## Zn2CoWO6 (No. 146), absolute temperature 300 K
r²SCAN+U results
κ_L,a: 2.7 W/m·K
LTC along the b-axis: 2.7 W/m·K
c-axis lattice thermal conductivity: 2.4 W/m·K

## trigonal Te (P3121), at 600 K
r²SCAN+rVV10 results
κ_L,a: 0.57 W/m·K
LTC along the b-axis: 0.57 W/m·K
c-axis lattice thermal conductivity: 1.2 W/m·K

## Ba2P7I (No. 11), absolute temperature 300 K
r²SCAN+rVV10 results
κ_L,a: 1.4 W/m·K
LTC along the b-axis: 1.4 W/m·K
c-axis lattice thermal conductivity: 1.4 W/m·K

## InRuO4 (No. 13), absolute temperature 300 K
DFT (r2SCAN) results
κ_L,a: 13 W/m·K
LTC along the b-axis: 12 W/m·K
c-axis lattice thermal conductivity: 17 W/m·K

## GaCr(BO3)2 (No. 148), absolute temperature 300 K
r²SCAN+U results
κ_L,a: 25 W/m·K
LTC along the b-axis: 25 W/m·K
c-axis lattice thermal conductivity: 22 W/m·K

## Rb3MnO3 (P21/c), at 300 K
r²SCAN+U results
κ_L,a: 1.0 W/m·K
LTC along the b-axis: 0.85 W/m·K
c-axis lattice thermal conductivity: 1.2 W/m·K

## EuPS3 (No. 14), absolute temperature 600 K
DFT (r2SCAN) results
κ_L,a: 0.78 W/m·K
LTC along the b-axis: 0.89 W/m·K
c-axis lattice thermal conductivity: 0.91 W/m·K

## YCuSe2 (No. 156), absolute temperature 300 K
DFT (r2SCAN) results
lattice heat conductivity: 3.3 W/m·K
lattice contribution to thermal conductivity in the isotopically pure limit: 3.3 W/m·K
lattice thermal conductivity κ_L for 100 nm grains: 2.0 W/m·K
lattice component of thermal diffusivity: 1.9 mm²/s
C_V/V: 1.72 MJ/(m³ K)
heat-capacity-weighted phonon–phonon linewidth in per cent of frequency: 4.2

## ordered Sr0.75Ca0.25O (No. 65), absolute temperature 300 K
DFT (r2SCAN) results
κ_L,a: 7.0 W/m·K
LTC along the b-axis: 6.3 W/m·K
c-axis lattice thermal conductivity: 7.4 W/m·K

## Ca2MgMoO6 (No. 14), absolute temperature 300 K
DFT (r2SCAN) results
lattice heat conductivity: 4.9 W/m·K
lattice contribution to thermal conductivity in the isotopically pure limit: 5.0 W/m·K
lattice thermal conductivity κ_L for 100 nm grains: 3.6 W/m·K
lattice component of thermal diffusivity: 1.8 mm²/s
C_V/V: 2.77 MJ/(m³ K)
heat-capacity-weighted phonon–phonon linewidth in per cent of frequency: 2.3

## FeGaTeO6 (No. 163), absolute temperature 300 K
r²SCAN+U results
lattice heat conductivity: 9.2 W/m·K
lattice contribution to thermal conductivity in the isotopically pure limit: 9.3 W/m·K
lattice thermal conductivity κ_L for 100 nm grains: 6.0 W/m·K
lattice component of thermal diffusivity: 3.2 mm²/s
C_V/V: 2.85 MJ/(m³ K)
heat-capacity-weighted phonon–phonon linewidth in per cent of frequency: 1.5

## LiCo5S8 (No. 216), absolute temperature 300 K
DFT (r2SCAN) results
remark: metallic, and in good metals electrons carry most of the heat; the lattice part leaves out scattering by electrons, so may be too high
lattice heat conductivity: 19 W/m·K
lattice contribution to thermal conductivity in the isotopically pure limit: 19 W/m·K
lattice thermal conductivity κ_L for 100 nm grains: 8.1 W/m·K
lattice component of thermal diffusivity: 8.3 mm²/s
C_V/V: 2.32 MJ/(m³ K)
heat-capacity-weighted phonon–phonon linewidth in per cent of frequency: 0.62

## CsPSeS2 (No. 71), absolute temperature 300 K
r²SCAN+rVV10 results
κ_L,a: 1.1 W/m·K
LTC along the b-axis: 0.42 W/m·K
c-axis lattice thermal conductivity: 0.63 W/m·K

## Zn2Mo3O8 (No. 186), absolute temperature 600 K
r²SCAN+U results
lattice heat conductivity: 4.8 W/m·K
lattice contribution to thermal conductivity in the isotopically pure limit: 4.9 W/m·K
lattice thermal conductivity κ_L for 100 nm grains: 3.5 W/m·K
lattice component of thermal diffusivity: 1.4 mm²/s
C_V/V: 3.46 MJ/(m³ K)
heat-capacity-weighted phonon–phonon linewidth in per cent of frequency: 2.9

## Gd2S3-type Sc2O3, absolute temperature 300 K
DFT (r2SCAN) results
κ_L,a: 3.7 W/m·K
LTC along the b-axis: 6.4 W/m·K
c-axis lattice thermal conductivity: 2.4 W/m·K
experiment: Sc2O3 (Ia-3): thermal conductivity = 18 W/(m K) (295 K); Sc2O3 (bixbyite, Ia-3): thermal conductivity = 17 W/(m K) (298 K)

## Ba2InGaO5 (No. 74), absolute temperature 300 K
DFT (r2SCAN) results
κ_L,a: 2.5 W/m·K
LTC along the b-axis: 1.4 W/m·K
c-axis lattice thermal conductivity: 1.6 W/m·K